| compound | volume of the unit cell, measured |
|---|---|
| SbAsO5 (P212121, Z = 4, diffraction) | 393.2 Å³, or 14.04 Å³ per atom |
| Ba2ErNbO6 (Fm-3m, Z = 4, experimental value quoted from Galasso) | 598.4 Å³, or 14.96 Å³ per atom |
| VAg2P2O8 (P21/c, 52 atoms per cell, diffraction) | 654.8 Å³, or 12.59 Å³ per atom |
| RuSi (P213, Z = 4) | 104.2 Å³, or 13.03 Å³ per atom |
| C6H21N4I3 (R3c, hexagonal axes, 204 atoms per cell, 100 K, diffraction) | 2262 Å³, or 11.09 Å³ per atom |
| EuCu3Fe4O12 (A-site ordered quadruple perovskite, low-temperature antiferromagnetic insulator, Im-3, 40 atoms per cell, ceramic, 100 K, synchrotron X-ray diffraction) | 400.8 Å³, or 10.02 Å³ per atom |
| Pu2O3 (β, hexagonal, P-3m1, Z = 1) | 75.49 Å³, or 15.10 Å³ per atom |
| MgSe (rock-salt, Fm-3m, Z = 4) | 162.1 Å³, or 20.26 Å³ per atom |